{"formula": "ordered Mg0.25Zn0.75Se", "sg": "Cm", "xc": "GGA-PBEsol", "αV/3 (300 K) [ppm/K]": 5.750, "Grüneisen γ(300 K)": 0.617, "constant-pressure heat capacity at room temperature [J/(mol K)]": 47.10, "298.15 K entropy [J/(mol K)]": 72.00}
{"formula": "YZn", "sg": "R-3m", "xc": "GGA-PBEsol", "αV/3 (300 K) [ppm/K]": 12.40, "Grüneisen γ(300 K)": 1.298, "constant-pressure heat capacity at room temperature [J/(mol K)]": 50.66, "298.15 K entropy [J/(mol K)]": 84.28}
{"formula": "Cu", "sg": "Fm-3m", "case": "at 4.5 GPa", "xc": "GGA-PBEsol", "αV/3 (300 K) [ppm/K]": 12.26, "Grüneisen γ(300 K)": 1.954, "constant-pressure heat capacity at room temperature [J/(mol K)]": 23.99, "298.15 K entropy [J/(mol K)]": 30.24, "measured": "Cu (Fm-3m) at ambient pressure: linear thermal expansion coefficient = 16.5 10⁻⁶/K (298 K, CRC Handbook value), Grüneisen parameter = 1.99, heat capacity = 24.5 J/(mol K) (solid); Cu (native copper, Fm-3m) at ambient pressure: standard entropy = 33.15 J/(mol K) (298 K)"}
{"formula": "metallic rhodium (Rh)", "sg": "Fm-3m", "xc": "PET-OMAD-S (machine-learned potential)", "αV/3 (300 K) [ppm/K]": 8.341, "Grüneisen γ(300 K)": 2.387, "constant-pressure heat capacity at room temperature [J/(mol K)]": 23.81, "298.15 K entropy [J/(mol K)]": 29.71, "measured": "linear thermal expansion coefficient = 8.28 10⁻⁶/K (cold worked), Grüneisen parameter = 2.29 (298 K), heat capacity = 25.3 J/(mol K) (fcc, 273 K), standard entropy = 31.5 J/(mol K) (298 K)"}
{"formula": "NaCl-type sodium bromide (NaBr)", "xc": "GGA-PBE", "αV/3 (300 K) [ppm/K]": 44.35, "Grüneisen γ(300 K)": 1.760, "constant-pressure heat capacity at room temperature [J/(mol K)]": 52.18, "298.15 K entropy [J/(mol K)]": 89.20, "measured": "linear thermal expansion coefficient = 42 10⁻⁶/K (300 K), Grüneisen parameter = 1.65 (NaCl structure, from thermal data), heat capacity = 51.38 J/(mol K) (298 K), standard entropy = 86.82 J/(mol K) (B1, 298 K)"}
{"formula": "Hf4C3N", "sg": "Pm-3m", "xc": "PET-OMAD-S (machine-learned potential)", "αV/3 (300 K) [ppm/K]": 6.314, "Grüneisen γ(300 K)": 1.723, "constant-pressure heat capacity at room temperature [J/(mol K)]": 154.48, "298.15 K entropy [J/(mol K)]": 165.28}
{"formula": "halite (table salt) (NaCl)", "xc": "GGA-PBEsol", "αV/3 (300 K) [ppm/K]": 38.12, "Grüneisen γ(300 K)": 1.650, "constant-pressure heat capacity at room temperature [J/(mol K)]": 50.54, "298.15 K entropy [J/(mol K)]": 72.00, "measured": "linear thermal expansion coefficient = 40 10⁻⁶/K (halite, 273 to 373 K), Grüneisen parameter = 1.59 (rock salt, 298 K, from expansion, bulk modulus and heat capacity), heat capacity = 51.4 J/(mol K) (rock salt, 291 K), standard entropy = 72.1 J/(mol K) (halite, 298.15 K)"}
{"formula": "Sc4Ni3PdSb4", "sg": "P-43m", "xc": "PET-OMAD-S (machine-learned potential)", "αV/3 (300 K) [ppm/K]": 10.19, "Grüneisen γ(300 K)": 1.564, "constant-pressure heat capacity at room temperature [J/(mol K)]": 285.1, "298.15 K entropy [J/(mol K)]": 381.1}
{"formula": "B2 CoAl", "sg": "Pm-3m", "xc": "GGA-PBEsol", "αV/3 (300 K) [ppm/K]": 9.155, "Grüneisen γ(300 K)": 1.667, "constant-pressure heat capacity at room temperature [J/(mol K)]": 43.92, "298.15 K entropy [J/(mol K)]": 42.26, "measured": "standard entropy = 54.4 J/(mol K) (cubic, 298 K)"}
{"formula": "hexagonal close-packed magnesium metal (Mg)", "xc": "PET-OMAD-S (machine-learned potential)", "αV/3 (300 K) [ppm/K]": 25.84, "Grüneisen γ(300 K)": 1.581, "constant-pressure heat capacity at room temperature [J/(mol K)]": 24.35, "298.15 K entropy [J/(mol K)]": 31.41, "measured": "linear thermal expansion coefficient = 26.1 10⁻⁶/K (polycrystal, extruded), Grüneisen parameter = 1.42, heat capacity = 24.9 J/(mol K) (298.15 K, evaluated compilation), standard entropy = 7.77 cal/(mol K) (298 K, heat capacity integration)"}
{"formula": "La3YAs4", "sg": "Pm-3m", "xc": "GGA-PBEsol", "αV/3 (300 K) [ppm/K]": 10.07, "Grüneisen γ(300 K)": 1.520, "constant-pressure heat capacity at room temperature [J/(mol K)]": 195.28, "298.15 K entropy [J/(mol K)]": 302.96}
{"formula": "ordered YSb0.5P0.5", "sg": "P4/mmm", "xc": "GGA-PBEsol", "αV/3 (300 K) [ppm/K]": 11.73, "Grüneisen γ(300 K)": 1.707, "constant-pressure heat capacity at room temperature [J/(mol K)]": 48.38, "298.15 K entropy [J/(mol K)]": 69.02}
{"formula": "ordered Mg0.75Zn0.25S", "sg": "P-43m", "xc": "PET-OMAD-S (machine-learned potential)", "αV/3 (300 K) [ppm/K]": 4.882, "Grüneisen γ(300 K)": 0.522, "constant-pressure heat capacity at room temperature [J/(mol K)]": 44.38, "298.15 K entropy [J/(mol K)]": 54.64}
{"formula": "MgCdO2", "sg": "P4/mmm", "xc": "DFT-LDA", "αV/3 (300 K) [ppm/K]": 14.83, "Grüneisen γ(300 K)": 2.337, "constant-pressure heat capacity at room temperature [J/(mol K)]": 87.56, "298.15 K entropy [J/(mol K)]": 95.64}
{"formula": "CaCd", "sg": "R-3m", "xc": "PET-OMAD-S (machine-learned potential)", "αV/3 (300 K) [ppm/K]": 20.06, "Grüneisen γ(300 K)": 1.444, "constant-pressure heat capacity at room temperature [J/(mol K)]": 49.80, "298.15 K entropy [J/(mol K)]": 88.90}
{"formula": "B1 potassium fluoride (KF)", "xc": "GGA-PBE", "αV/3 (300 K) [ppm/K]": 36.11, "Grüneisen γ(300 K)": 1.624, "constant-pressure heat capacity at room temperature [J/(mol K)]": 50.00, "298.15 K entropy [J/(mol K)]": 69.06, "measured": "linear thermal expansion coefficient = 31.7 10⁻⁶/K (NaCl structure, 300 K, dilatometer), Grüneisen parameter = 1.5, heat capacity = 49.04 J/(mol K) (298 K), standard entropy = 66.55 J/(mol K) (298 K)"}